formula  space group  expt.  theory  remark  result
Lu  P63/mmc  -  LDA  -  lowest optical phonon frequency at Γ (imaginary shown as negative) 72.23 1/cm
orthorhombic Mo3Nb  Cmmm, No. 65  -  PET-OMAD-S (machine-learned potential)  -  E_f -0.04 eV per atom
tetragonal PtS  -  volume = 18.36 Å³/atom (diffraction)  GFN1-xTB (tight binding)  doubtful: it relaxed to a cell whose proportions differ from the given one's by over 8%  V/N 18.6 Å^3/atom
RbCdPO4  P63  -  r²SCAN+rVV10  -  E_f -2.21 eV per atom